FeRhSi2 in P4/mmm, lattice parameters set to FeCoSi2 values; DFT-r2SCAN; softest optical mode frequency at q = 0 (negative if unstable) 181.4 cm^-1
Re3SnS6Se2 in P3m1; SOGGA; near-Fermi-level density of states (DOS, window half-width ≈ 0.4 eV) 0.579 states/eV per atom
calcium titanate-type MgAl2O4; DFT-HSE06; calculated minimum direct band gap 7.125 eV
KHSO5·H2O in C2/c; r²SCAN+rVV10; average partial charge on potassium by Bader partitioning 0.90 e; average partial charge on hydrogen by Bader partitioning 0.64 e; average partial charge on sulfur by Bader partitioning 3.97 e; average partial charge on oxygen by Bader partitioning -1.13 e
HfSnO3 in R-3, electrons; r²SCAN+SOC; largest ratio of power factor to scattering time at 300 K 25 ×10¹⁰ W/(m K² s); largest ratio of power factor to scattering time at 600 K 43 ×10¹⁰ W/(m K² s); largest ratio of power factor to scattering time at 900 K 56 ×10¹⁰ W/(m K² s)
Pt7I8Br6 in Cmce; DFT-r2SCAN; shear modulus G 3 GPa; Young modulus 8 GPa
GaAlAsP in R3m, F_i; r²SCAN, against HSE06's band edges; donor level below the CBM 1.88 eV; acceptor ionization energy 0.22 eV; deepest defect energy level (above the VBM or below the CBM, whichever is closer) 0.22 eV
C10H16BrCuN4Se2 in C2/c; r²SCAN+SOC; magnitude of the valence-band spin splitting 0.00 meV; valence-band linear Rashba/Dresselhaus spin-splitting coefficient 0.00 eV Å; conduction-band spin splitting 0.00 meV; conduction-band spin-splitting constant α 0.00 eV Å
Ba3Si6O12N2 in P-3, hole transport; HSE06+SOC; 600 K Seebeck coefficient when doped to 1e+18 carriers per cubic centimeter 760 μV K⁻¹; 600 K Seebeck coefficient when doped to 1e+19 carriers per cubic centimeter 561 μV K⁻¹; 600 K Seebeck coefficient when doped to 1e+20 carriers per cubic centimeter 364 μV K⁻¹; 600 K Seebeck coefficient when doped to 1e+21 carriers per cubic centimeter 170 μV K⁻¹
Rb2MnP2S6 in P21/c; r²SCAN+rVV10; mean atomic volume 25 Å3/atom; vs experiment: volume = 25.81 Å³/atom (293 K, diffraction)
BiFeO3 in C2/c; r²SCAN+U; √⟨u_a²⟩ of Bi at 298 K 0.089 angstrom; b-axis RMS displacement of Bi at 298 K 0.080 angstrom; rms thermal displacement of Bi atoms parallel to c at 298 K 0.084 angstrom; √⟨u_a²⟩ of Fe at 298 K 0.071 angstrom; b-axis RMS displacement of Fe at 298 K 0.072 angstrom; rms thermal displacement of Fe atoms parallel to c at 298 K 0.069 angstrom
orthorhombic BiMnO3, double counting: following, bands: pbesol, kelvin: 600; PBEsol+DMFT at 600 K; percentage of magnetic-ion-derived states at the poorer edge of the DMFT gap Eg, reported as 0 if Eg is zero or set by a wide band 0.00 %
NaBeN in Cmce; r²SCAN shifted to the HSE06 gap; RI (long-wavelength limit) 1.96; optical dielectric constant 3.84; real part of the complex refractive index at 589 nm 2.04; birefringence in the long-wavelength limit 0.012; birefringence (λ = 589 nm) 0.017; optical absorption edge at 1 μm⁻¹ (direct transitions only) 2.65 eV
ScMn10Si2 in Cmcm; DFT-r2SCAN; ⟨V_Bader⟩(Sc) 11.6 Å³; ⟨V_Bader⟩(Mn) 13.8 Å³; ⟨V_Bader⟩(Si) 16.7 Å³
Sr2PtNiO6 in R-3; DFT-PBEsol (remark: without LO-TO splitting); highest Γ-point phonon frequency 599 cm^-1
LiAcIrO5 in C2/c; DFT-r2SCAN; DOS effective mass md* of the conduction band 2.8 m0; Nc at 300 K 1.1e+20 cm^-3; energy separation to the next conduction band of the same spin 0.00 eV; effective mass (holes) 2.5 m0; valence band DOS mass 2.5 m0; NV (300 K) 1e+20 cm^-3
Hg2BeTe3 in Cmc21; DFT-HSE06; calculated lowest direct bandgap 1.21 eV
Y2NiZn(110) slab in P4/mmm, film thickness 12.1 Å; DFT-HSE06 (remark: doubtful: it includes the strain energy of another functional's geometry); γ_surf 1.2 J m⁻²
Ba6SnO8 in Fm-3m; rigid-ion Morse (force field); mean atomic volume 21 Å3/atom
Mn3Rh13 in Amm2; DFT-r2SCAN; stiffness coefficient c44 159 GPa; stiffness coefficient c55 164 GPa; stiffness coefficient c66 161 GPa
Hf2TlC in P63/mmc; HSE06+SOC; a-axis electrical conductivity per relaxation time σ/τ of the undoped material at 300 K 500 ×10¹⁸ per Ω m s; a-axis electrical conductivity per relaxation time σ/τ of the undoped material at 600 K 510 ×10¹⁸ per Ω m s; a-axis electrical conductivity per relaxation time σ/τ of the undoped material at 900 K 510 ×10¹⁸ per Ω m s; intrinsic c-axis conductivity normalised by the relaxation time τ at 300 K 76 ×10¹⁸ per Ω m s; intrinsic c-axis conductivity normalised by the relaxation time τ at 600 K 77 ×10¹⁸ per Ω m s; intrinsic c-axis conductivity normalised by the relaxation time τ at 900 K 79 ×10¹⁸ per Ω m s
FeAmO3 in Pnma; r²SCAN+U; magnetization 1.18 T
Bi2S6O21 in P-1, Cu_i, in the growth limit that most favours this defect; r²SCAN+rVV10 with HSE06 band edges (remark: further charges may be stable); E_form (EF at midgap) 1.70 eV
PbGe2Br6, two-dimensional crystal; DFT-HSE06; calculated largest Eg near the Fermi energy 3.175 eV; calculated electronic gap between occupied and empty levels 3.175 eV
LiAgGa2Se4 in I-4; DFT-r2SCAN; calculated lowest direct bandgap 1.78 eV; vs experiment: Li0.5Ag0.5GaSe2 (alloy, I-42d): band gap = 2.2 eV
Ba5Sb2Te in Cmcm; r²SCAN+rVV10; compression modulus 28 GPa
MgInSb in Pnma; r²SCAN+rVV10 (remark: without LO-TO splitting); highest Γ-point phonon frequency 247 cm^-1
RhSbS in P213, hole transport; HSE06+SOC; maximum power factor per unit relaxation time (PF/τ) for Seebeck magnitudes ≥ 100 μV/K at 300 K 19 ×10¹⁰ W/(m K² s)
MgSnP2 in I-42d, temperature: 300; r²SCAN+rVV10; κL along the highest-κ direction at 300 K (r2SCAN, BTE) 20.36 W/(m K); isotopically pure average lattice thermal conductivity at 300 K (r2SCAN, BTE) 19.73 W/(m K); Γ_4ph/Γ_total of heat-carrying phonons (r2SCAN+vdW, 300 K) 8.0 %; phonon MFP at 50% of cumulative κL at 300 K from the Boltzmann transport equation with r2SCAN 238.6 nm; BTE-calculated LTC along the a axis at 300 K using r2SCAN 17.86 W/(m K); b-axis lattice thermal conductivity at 300 K from the Boltzmann transport equation with r2SCAN 17.86 W/(m K)
Sc4As3Se in Cmmm; DFT-r2SCAN; 400–700 nm absorption cross section per volume of a sphere in water in the small-particle limit 12 μm²/μm³; 700–1350 nm absorption cross section per volume of a sphere in water in the small-particle limit 7.4 μm²/μm³
MoCu4 in I4/mmm; DFT-r2SCAN; average partial charge on molybdenum by Bader partitioning 0.30 e; average partial charge on copper by Bader partitioning -0.08 e
Y4C7 in P21/c, V_C, 4e (0.21, 0.12, 0.95); r²SCAN with HSE06 band edges (remark: further charges may be stable); N_unpaired (q = +3) 1; N_unpaired (q = +2) 0.00